When gallium(III) nitride (uniaxial [11̄00] strain of +1.2%) is calculated with r²SCAN (remark: without LO-TO splitting), the top zone-centre optical mode is 693 cm-1. When unstrained GaN (P63mc) is measured, the highest zone-centre phonon is 692 cm⁻¹ (300 K, inelastic x-ray scattering).
When Ag3AlGa2O6 (C2/m) (-1% uniaxial strain along [001]) is calculated with GGA-PBEsol (remark: without LO-TO splitting), the top zone-centre optical mode is 671 cm-1.
When CaAuLi (No. 44) (under 1.5 GPa) is calculated with r²SCAN (remark: without LO-TO splitting), the top zone-centre optical mode is 381 cm-1.
We ran r²SCAN on RuCo5 (P-62m) (remark: doubtful; without LO-TO splitting) and found that its top zone-centre optical mode is 252 cm-1.
When CaY₂SnC (No. 123) is calculated with GGA-PBEsol (remark: without LO-TO splitting), the top zone-centre optical mode is 431 cm-1.
We ran r²SCAN+rVV10 on ordered Bi₂Se₁.₅S₁.₅ (No. 26) (remark: without LO-TO splitting) and found that its top zone-centre optical mode is 280 cm-1.
When Mo2Cr3Fe (R-3m) (at 12 GPa) is calculated with GGA-PBEsol (remark: without LO-TO splitting), the top zone-centre optical mode is 424 cm-1.
When Ba₄GaO (No. 31) is calculated with GGA-PBEsol (remark: without LO-TO splitting), the top zone-centre optical mode is 308 cm-1.